First-principles data

| Compound | Symmetry | Case | expt. | Method | Remark | Result |
|---|---|---|---|---|---|---|
| hexagonal sodium antimonide | - | +2% biaxial strain in the (0001) plane | - | PBE+D3(BJ) | - | orientationally averaged effective hole mass (harmonic average) 0.182 m_e |
| Al3YN4 | P3m1 | - | - | DFT (PBEsol) | - | orientationally averaged effective hole mass (harmonic average) 0.787 m_e |
| InP (indium phosphide) | - | - | hole mass 0.6 m_e (298 K, density-of-states) | PW91 | - | orientationally averaged effective hole mass (harmonic average) 0.091 m_e |
| zinc-blende aluminum phosphide | F-43m | - | - | r2SCAN meta-GGA | - | orientationally averaged effective hole mass (harmonic average) 0.361 m_e |
| ScInN2 | P3m1 | - | - | DFT (PBEsol) | doubtful | orientationally averaged effective hole mass (harmonic average) 0.581 m_e |
| antifluorite rubidium sulfide | Fm-3m | at 2 GPa | - | DFT-LDA | - | orientationally averaged effective hole mass (harmonic average) 2.005 m_e |
| ZrSnSr2O6 | Fm-3m | - | - | DFT (PBE) | - | orientationally averaged effective hole mass (harmonic average) 1.238 m_e |
| 2H-silver indium oxide | P6_3/mmc | - | - | GLLB-SC | doubtful | orientationally averaged effective hole mass (harmonic average) 2.171 m_e |
| 3C-silicon carbide | - | - | hole mass 0.45 m_e (3C) | DFT (PBE) | - | orientationally averaged effective hole mass (harmonic average) 0.491 m_e |
| HfSiO4 (hafnium silicate) | R-3m | +0.75% biaxial strain in the (0001) plane | - | r2SCAN meta-GGA | doubtful | orientationally averaged effective hole mass (harmonic average) 1.905 m_e |
| calcite CaCO3 | R-3c | +3% uniaxial strain along [0001] | - | AM05 | - | orientationally averaged effective hole mass (harmonic average) 2.458 m_e |
| ZnO (zinc oxide) | F-43m | -1.2% uniaxial strain along [110] | unstrained ZnO (P63mc): hole mass 0.59 m_e (overall value) | DFT-LDA | - | orientationally averaged effective hole mass (harmonic average) 0.352 m_e; E_strained − E_unstrained 0.589 meV atom⁻¹; σ_uniaxial (tensile > 0) -1.366 GPa |
| zinc-blende boron arsenide | - | +3% biaxial strain in the (001) plane | - | GLLB-SC | - | orientationally averaged effective hole mass (harmonic average) 0.212 m_e |
| Al2B2N3P | Pmm2 | - | - | PBE+D3(BJ) | - | orientationally averaged effective hole mass (harmonic average) 1.197 m_e |
| ZrGeSi2O8 | P3 | - | - | DFT (PBE) | doubtful | orientationally averaged effective hole mass (harmonic average) 2.582 m_e |
| LaTeCl | P4/nmm | - | - | SCAN | - | orientationally averaged effective hole mass (harmonic average) 0.471 m_e |
| 3R-copper indium oxide | - | - | - | r2SCAN meta-GGA | doubtful | orientationally averaged effective hole mass (harmonic average) 3.081 m_e |
| 2H-SnS2 | P-3m1 | -0.75% biaxial strain in the (0001) plane | - | DFT-LDA | - | orientationally averaged effective hole mass (harmonic average) 0.716 m_e; E_strained − E_unstrained 1.215 meV atom⁻¹; mean in-plane stress (negative in compression) -1.191 GPa |
| ZnCdMg2O4 | Pm | +1.12% shear strain between [001] and [010] | - | r2SCAN meta-GGA | doubtful | orientationally averaged effective hole mass (harmonic average) 0.886 m_e |
| GaScYN3 | Imm2 | on the lattice of YScAlN3 | - | AM05 | - | orientationally averaged effective hole mass (harmonic average) 0.426 m_e |
| InRbTe2 | I4/mcm | - | - | DFT-LDA | - | orientationally averaged effective hole mass (harmonic average) 0.677 m_e |
| Cs2Sb2Al2O7 | P-3m1 | - | - | r2SCAN+rVV10 | doubtful | orientationally averaged effective hole mass (harmonic average) 7.230 m_e |
| HfSiC2 | R3m | - | - | GLLB-SC | - | orientationally averaged effective hole mass (harmonic average) 1.224 m_e |
| ScBO3 (scandium borate) | R-3c | on the lattice of LuBO3 | - | r2SCAN meta-GGA | doubtful | orientationally averaged effective hole mass (harmonic average) 1.907 m_e |
| ZnTe (zinc telluride) | - | at 0.5 GPa | ZnTe (F-43m) at ambient pressure: hole mass 0.65 m_e (298 K) | PBE+U | - | orientationally averaged effective hole mass (harmonic average) 0.208 m_e |
| GaP (gallium phosphide) | - | +1.6% biaxial strain in the (001) plane | unstrained GaP (zincblende, F-43m): hole mass 0.5 m_e (300 K) | DFT (PBEsol) | - | orientationally averaged effective hole mass (harmonic average) 0.195 m_e; E_strained − E_unstrained 4.166 meV atom⁻¹; mean in-plane stress (negative in compression) 2.144 GPa |
| AlGa2InP4 | P-4m2 | - | - | PBE+D3 | - | orientationally averaged effective hole mass (harmonic average) 0.227 m_e |
| Mg2CdZn2S5 | R3m | - | - | DFT (PBE) | - | orientationally averaged effective hole mass (harmonic average) 0.586 m_e |
| Zn2CaAs2 | P-3m1 | - | - | revPBE | - | orientationally averaged effective hole mass (harmonic average) 0.159 m_e |
| CdAs2 (cadmium diarsenide) | I4_122 | - | hole mass 0.094 m_e (along c, cyclotron resonance) | r2SCAN+D4 | - | orientationally averaged effective hole mass (harmonic average) 0.207 m_e |
| Ga2PSb | P-4m2 | on the lattice of Ga2PAs | - | DFT (PBEsol) | doubtful: the gap is so narrow that the bands may be inverted | orientationally averaged effective hole mass (harmonic average) 0.139 m_e |
| BN | F-43m | +1% biaxial strain in the (111) plane | unstrained BN (cubic, F-43m): shear modulus 405 GPa (polycrystal, 298 K), Young's modulus 846 GPa (298 K) | DFT (PBEsol) | - | orientationally averaged effective hole mass (harmonic average) 0.518 m_e; Voigt–Reuss–Hill shear modulus 375.4 GPa; modulus of elasticity (Hill average) 835.9 GPa; E_strained − E_unstrained 3.708 meV atom⁻¹; mean in-plane stress (negative in compression) 10.14 GPa |